Computed values

Calculations on Ti5WFe4 in P4/mmm with r²SCAN yield an E_hull of 55 meV per atom, a cohesive energy (E_coh) of 5.14 eV per atom, a density of states at the Fermi level of 0.43 per eV per atom, a band-structure Sommerfeld coefficient γ_band of 10.0 mJ/(mol K²), a density ρ of 8.03 g/cc and a SOC-corrected formation energy of -0.138 eV per atom.
Calculations on V5CrFe4 in P4/mmm, #123 with PBEsol+DMFT yield a γ of 76.67 mJ/(mol K²).
Calculations on Gd5Pb3 in P63/mcm, #193 with r²SCAN yield an E_hull of 0.0 meV per atom, a cohesive energy (E_coh) of 4.27 eV per atom, a density of states at the Fermi level of 0.30 per eV per atom, a band-structure Sommerfeld coefficient γ_band of 5.76 mJ/(mol K²), a density ρ of 9.56 g/cc and a SOC-corrected formation energy of -0.723 eV per atom.
With PBEsol+DMFT, we obtain for Ru5Cu3 in P-6m2, #187 a γ of 15.128 mJ/(mol K²).
With PBEsol+DMFT, we obtain for La2PdZnP2O2 in P-4m2, #115 a γ of 8.544 mJ/(mol K²).
Calculations on Ba3Y2Cu2PtO10 in C2/m, #12 with r²SCAN yield a S_vib at 50 K of 36 J/(mol K), a S_vib at 100 K of 124 J/(mol K), a S_vib at 200 K of 297 J/(mol K), a S_vib at 298 K of 434 J/(mol K), a S_vib at 600 K of 716 J/(mol K) and a S_vib at 1000 K of 940 J/(mol K).
With r²SCAN, we obtain for Zr4GeC2 in Cmcm, #63 an E_hull of 40 meV per atom, a cohesive energy (E_coh) of 6.89 eV per atom, a density of states at the Fermi level of 0.43 per eV per atom, a band-structure Sommerfeld coefficient γ_band of 7.14 mJ/(mol K²) and a density ρ of 6.69 g/cc.
Calculations on monoclinic hafnium dioxide (HfO2) in P21/c, #14 with PBEsol, harmonic, at constant volume yield a constant-volume heat capacity at 298 K (PBEsol, harmonic approximation) of 56.7 J/(mol K). In the lab, it shows a heat capacity of 60.3 J/(mol K) (298.15 K, evaluated compilation).
Calculations on HoNiSi2 in Cmcm, #63 with r²SCAN yield an E_hull of 0.0 meV per atom, a density of states at the Fermi level of 0.33 per eV per atom, a band-structure Sommerfeld coefficient γ_band of 3.12 mJ/(mol K²) and a density ρ of 7.31 g/cc.
Calculations on LaNiSnGe2 in I4mm with PBEsol+DMFT yield a γ of 2.920 mJ/(mol K²).
With r²SCAN, we obtain for SrYAu in P4/nmm, #129 an E_hull of 69 meV per atom, a cohesive energy (E_coh) of 3.69 eV per atom, a density of states at the Fermi level of 1.27 per eV per atom, a band-structure Sommerfeld coefficient γ_band of 8.97 mJ/(mol K²), a density ρ of 6.41 g/cc and a SOC-corrected formation energy of -0.615 eV per atom.
With r2SCAN+rVV10, we obtain for CaI2·2H2O in C2/m, #12 a S_vib at 50 K of 49.5 J/(mol K), a S_vib at 100 K of 105.3 J/(mol K), a S_vib at 200 K of 188.1 J/(mol K), a S_vib at 298 K of 246.6 J/(mol K), a S_vib at 600 K of 362.7 J/(mol K) and a S_vib at 1000 K of 455.4 J/(mol K).
Calculations on Ba6Ru2ON6 in R-3, #148 with r²SCAN yield an E_hull of 0.0 meV per atom, a cohesive energy (E_coh) of 4.70 eV per atom, a density of states at the Fermi level of 0.33 per eV per atom, a band-structure Sommerfeld coefficient γ_band of 11.6 mJ/(mol K²) and a density ρ of 5.79 g/cc.
With PET-OMAD-S (machine-learned potential), we obtain for GaAlSb2 in R3m, #160 a lowest zone-center optical phonon frequency (negative if imaginary) of 46.29 cm-1, a linear CTE α_avg (300 K) of 6.134 ×10⁻⁶ K⁻¹, a linear thermal expansion coefficient perpendicular to the c axis at 300 K of 6.976 ×10⁻⁶ K⁻¹, an αc at 300 K of 4.451 ×10⁻⁶ K⁻¹, a mean Gruneisen parameter ⟨γ⟩ (300 K) of 0.661 and a molar heat capacity at constant pressure and 300 K of 93.56 J/(mol K).
With r²SCAN, we obtain for Ca7In3O2 in Cmmm, #65 an E_hull of 0.0 meV per atom, a cohesive energy (E_coh) of 3.70 eV per atom, a density of states at the Fermi level of 0.29 per eV per atom, a band-structure Sommerfeld coefficient γ_band of 8.3 mJ/(mol K²) and a density ρ of 3.86 g/cc.
With r²SCAN, we obtain for Tb5Tl3 in P63/mcm (remark: 4f levels left out) an E_hull of 18 meV per atom, a density of states at the Fermi level of 1.13 per eV per atom, a band-structure Sommerfeld coefficient γ_band of 21.28 mJ/(mol K²), a density ρ of 9.96 g/cc and a SOC-corrected formation energy of -0.490 eV per atom.